r²SCAN run on rock-salt GeSe (space group Fm-3m), (100) surface finished: surface ionization energy = 4.39 eV [experiment: GeSe (orthorhombic layered, Pnma): surface ionisation energy 5.12 eV ((100) face, UPS)]
r²SCAN run on orthorhombic TiV₂Cr (space group Immm) finished: shear modulus = 54.3 GPa, Young's modulus = 139 GPa, Poisson ratio = 0.28, density = 5.94 g/cm³, hydrostatic bulk modulus = 102 GPa, universal anisotropy index = 0.24
r²SCAN shifted to the HSE06 gap run on monoclinic K₃NaCr₂O₈ (space group C2/c) finished: onset of direct absorption at 1 per μm = 4.57 eV, theoretical onset above band gap = 0.11 eV, onset of direct absorption at 10 per μm = 4.62 eV, direct absorption at 589 nm = 0.00 per μm, efficiency of an ideal solar cell 0.5 μm thick by direct absorption = 0.0 %
DSH run on Rb3Al2GaBi3H3 (space group R3), +1% uniaxial strain along [1-100] finished: theoretical band gap = 1.01 eV
r²SCAN+rVV10 run on Pbca HfO2(010) on Im-3m Fe(110) (remark: this method missed its lab check) finished: electronic permittivity of the film along the normal = 4.88
r²SCAN run on tetragonal Ba₂RhN₂ (space group I4/mmm) finished: electrons per atom (filled shells, Ba 5p) = 6.0, band centre from the Fermi level (filled shells, Ba 5p) = -13.14 eV, electrons per atom (filled shells, Rh 4d) = 7.7, band centre from the Fermi level (filled shells, Rh 4d) = -2.99 eV, electrons per atom (filled shells, N 2p) = 4.3, band centre from the Fermi level (filled shells, N 2p) = -2.88 eV
r²SCAN run on orthorhombic Hf₃O₃N₂(010) surface (space group Cmcm), top layer 2 O, then 2 Hf finished: empty surface states below conduction bottom = 0.31 eV, tensile surface stress averaged over directions = -0.1 N/m
r²SCAN+rVV10 run on amorphous aluminum silicon germanium lanthanum oxide (Si/(Al+Si+Ge+La) = 0.25, Ge/(Al+Si+Ge+La) = 0.19, La/(Al+Si+Ge+La) = 0.11) (remark: a learned potential made the glass; this method failed its lab check; its conductivities tend to be low) finished: Allen-Feldman thermal conductivity (100 K) = 0.388 W/(m K), Allen-Feldman thermal conductivity (150 K) = 0.555 W/(m K), Allen-Feldman thermal conductivity (200 K) = 0.675 W/(m K), Allen-Feldman thermal conductivity (250 K) = 0.762 W/(m K), Allen-Feldman thermal conductivity (400 K) = 0.910 W/(m K), Allen-Feldman thermal conductivity (500 K) = 0.959 W/(m K)
r²SCAN with spin–orbit coupling run on tetragonal Ca₂As (space group I4/mmm) (remark: The undoped crystal's own electrons and holes change the coefficient by 10 μV/K or more up to 10²¹ per cm³ at 300 K, up to 10²¹ at 600 K and up to 10²¹ at 900 K, and the second set's often at heavier doping and lower temperature too. Those values, of which some even have their sign reversed, hang on the overlap, and on giving electrons and holes the same relaxation time. r2SCAN can close a real gap. HSE06 gives these bands a gap of 0.39 eV) finished: undoped Seebeck coefficient (300 K) = -16 μV/K, undoped Seebeck coefficient (600 K) = -25 μV/K, undoped Seebeck coefficient (900 K) = -34 μV/K
r²SCAN run on orthorhombic Sr₆Ge₅N₂ (space group Pmmn) (remark: metallic, and in good metals electrons carry most of the heat) finished: bulk over shear modulus = 1.44, longitudinal sound speed = 4.51 km/s, transverse sound speed = 2.71 km/s, mean sound speed = 3.00 km/s, Debye temperature = 304 K, minimum lattice thermal conductivity = 0.64 W/(m K)
r²SCAN+U run on Rb3Zn2CoF9 (space group P-3m1) finished: energy of formation = -2.78 eV per atom
r²SCAN run on cubic NaLi₈NSe₃ (space group Pm-3m) finished: electrons per atom (filled shells, N 2p) = 5.0, band centre from the valence band top (filled shells, N 2p) = -0.39 eV, electrons per atom (filled shells, Se 4p) = 5.4, band centre from the valence band top (filled shells, Se 4p) = -1.95 eV
r²SCAN+rVV10 with HSE06 band edges run on tetragonal Rb₅LiO₂Te (space group P4/mmm), O-on-Te antisite finished: zero phonon line (electron capture at charge +1) = 1.42 eV, relaxation energy (electron capture at charge +1) = 0.48 eV, mean phonon energy (electron capture at charge +1) = 22 meV, lower bound on the Huang Rhys factor (electron capture at charge +1) = 22.1, emission peak if radiative (electron capture at charge +1) = 0.94 eV
revPBE0 run on tetragonal Ga₄BAs₅ (space group I-4m2), ε_[100] = +1%, uniaxial finished: theoretical band gap = 1.79 eV
r²SCAN with HSE06 band edges run on orthorhombic Sn₇GeO₁₆ (space group Immm), Al substituting for Sn, 2a position with (x, y, z) = (0, 0, 0) (remark: further charges may be stable) finished: transition level above valence band (0/-1) = 0.97 eV, transition level below conduction band (0/-1) = 1.87 eV
GFN1-xTB (tight binding) run on Pb5GeTe6 (space group C2/m) finished: lowest optical phonon at the zone centre (negative if imaginary) = -144.5 cm⁻¹